Task: estimate the PBEsol+DMFT result for Hf3RhFe2Al3 intermetallic (P-62m, #189).
Answer: electronic heat capacity coefficient γ 23.328 mJ/(mol K²)

Task: estimate the r²SCAN+rVV10 result for amorphous Si61Al39 oxynitride with 42% N (remark: a learned potential made the glass).
Answer: vibrational entropy at 300 K 1.46 k_B per atom and zero-point energy 102 meV/atom

Q: What does r2SCAN give for BaCa2IrO5 (Immm)?
A: The energy above hull is 52 meV/atom, the cohesive energy is 5.50 eV/atom, the states at Fermi level is 0.21 per eV per atom, the unenhanced Sommerfeld coefficient is 4.32 mJ/(mol K²), the density is 6.50 g/cm³ and the formation energy with spin-orbit coupling is -2.451 eV/atom.

Task: estimate the r2SCAN result for Y8As3S4 (C2/m, #12).
Answer: energy above hull 21 meV/atom, cohesive energy 5.50 eV/atom, states at Fermi level 0.36 per eV per atom, unenhanced Sommerfeld coefficient 12.9 mJ/(mol K²) and density 4.95 g/cm³

Q: What does r2SCAN give for rubidium iridium oxide (RbIrO3) (Cmcm, #63)?
A: The energy above hull is 11 meV/atom, the cohesive energy is 4.44 eV/atom, the states at Fermi level is 0.29 per eV per atom, the unenhanced Sommerfeld coefficient is 3.45 mJ/(mol K²), the density is 7.79 g/cm³ and the formation energy with spin-orbit coupling is -1.186 eV/atom.

Task: estimate the r2SCAN result for monoclinic aluminum niobate (AlNbO4) (C2/m, #12).
Answer: isochoric heat capacity (50 K) 8.4 J/(mol K), isochoric heat capacity (100 K) 33.6 J/(mol K), isochoric heat capacity (200 K) 78.6 J/(mol K), isochoric heat capacity (298 K) 105.0 J/(mol K), isochoric heat capacity (600 K) 134.4 J/(mol K) and isochoric heat capacity (1000 K) 144.0 J/(mol K)
Experiment gives it a heat capacity of 98.88 J/(mol K) (polycrystal, 273 K, DSC).

Task: estimate the PBEsol+DMFT result for the (001) surface of IrRh8 (I4/mmm) (3.8 Å film).
Answer: electronic heat capacity coefficient γ 70.254 mJ/(mol K²)

Q: What does r2SCAN give for zirconium titanium niobium nitride (Zr3TiNb3N8) (R-3m, #166)?
A: The energy above hull is 61 meV/atom, the cohesive energy is 6.87 eV/atom, the states at Fermi level is 0.42 per eV per atom, the unenhanced Sommerfeld coefficient is 14.7 mJ/(mol K²) and the density is 6.81 g/cm³.

Task: estimate the r2SCAN result for Ni2Cu3Zn4 intermetallic (C2/m, #12).
Answer: energy above hull 22 meV/atom, cohesive energy 3.13 eV/atom, states at Fermi level 0.29 per eV per atom, unenhanced Sommerfeld coefficient 6.12 mJ/(mol K²) and density 8.80 g/cm³

Task: estimate the r2SCAN result for MgHfPdIn intermetallic (F-43m, #216).
Answer: energy above hull 102 meV/atom, cohesive energy 4.04 eV/atom, states at Fermi level 0.38 per eV per atom, unenhanced Sommerfeld coefficient 3.56 mJ/(mol K²), density 9.26 g/cm³ and formation energy with spin-orbit coupling -0.395 eV/atom

Q: What does self-consistent phonons (a learned potential corrected by r²SCAN, on DFT's structure as the potential relaxed it when warm) give for chalcopyrite AgGaS2 (I-42d)?
A: The vibrational entropy at 300 K by SCPH in a potential corrected to r2SCAN is 136.0 J/(mol K), the vibrational free energy at 300 K by SCPH in a potential corrected to r2SCAN is -21.4 meV per atom, the volume at 300 K by SCPH in a potential corrected to r2SCAN is 21.70 Å³ per atom and the anharmonicity σ at 300 K by SCPH in a potential corrected to r2SCAN is 0.267.
As measured, AgGaS2 (I-42d) has a standard entropy of 145.1 J/(mol K) (298 K, EMF) and a volume of 21.30 Å³/atom (diffraction).

Task: estimate the r2SCAN result for barium magnesium zinc germanide (Ba2MgZn3Ge4) (P-4m2, #115).
Answer: energy above hull 8 meV/atom, cohesive energy 3.04 eV/atom, states at Fermi level 0.26 per eV per atom, unenhanced Sommerfeld coefficient 6.1 mJ/(mol K²) and density 5.85 g/cm³

Task: estimate the PBEsol+DMFT result for ZrTaWMo (Pm).
Answer: electronic heat capacity coefficient γ 9.900 mJ/(mol K²)

Task: estimate the r2SCAN result for CaZn13 (Fm-3c).
Answer: isochoric heat capacity (50 K) 122 J/(mol K), isochoric heat capacity (100 K) 248 J/(mol K), isochoric heat capacity (200 K) 318 J/(mol K), isochoric heat capacity (298 K) 335 J/(mol K), isochoric heat capacity (600 K) 346 J/(mol K) and isochoric heat capacity (1000 K) 347 J/(mol K)

Q: What does PBEsol+DMFT give for Pd2PtAl intermetallic (P4/mmm, #123)?
A: The electronic heat capacity coefficient γ is 6.364 mJ/(mol K²).

Task: estimate the PET-MAD, harmonic, at constant volume, on a structure that the potential relaxed and DFT didn't result for MgHf3Mo intermetallic (P3, #143).
Answer: harmonic heat capacity at 298 K by a learned potential 120.0 J/(mol K)